Calculated properties

Q: What does r2SCAN give for zirconium tungstate (ZrW$_2$O$_8$) (C2/m)?
A: The cell volume per atom is 15.8 A^3/atom.
Experiment gives ZrW2O8 (P213) a volume of 17.44 Å³/atom (diffraction).

Task: estimate the r2SCAN+rVV10 result for Tl$_2$IBr$_3$ (Ibam).
Answer: cell volume per atom 38.8 A^3/atom

Q: What does r2SCAN+rVV10 give for Rb$_2$Ho$_2$PaSe$_6$ (C2/m)?
A: The cell volume per atom is 32.6 A^3/atom.

Q: What does r2SCAN give for Nb$_5$W$_4$ (I4/mmm)?
A: The cell volume per atom is 16.9 A^3/atom.

Task: estimate the r2SCAN result for CoSc$_2$IO$_8$ (Cmmm).
Answer: cell volume per atom 11.4 A^3/atom

Q: What does r2SCAN give for MoSi (Pm$\bar{3}$m)?
A: The cell volume per atom is 13.9 A^3/atom.

Q: What does HSE06 give for Au5Sn (R32) (at 20 GPa)?
A: The cell volume per atom is 16.4 A^3/atom.
As measured, Au5Sn (R32) at ambient pressure has a volume of 17.88 Å³/atom (diffraction).

Task: estimate the r2SCAN result for RuRh7 (Fm-3m).
Answer: cell volume per atom 13.7 A^3/atom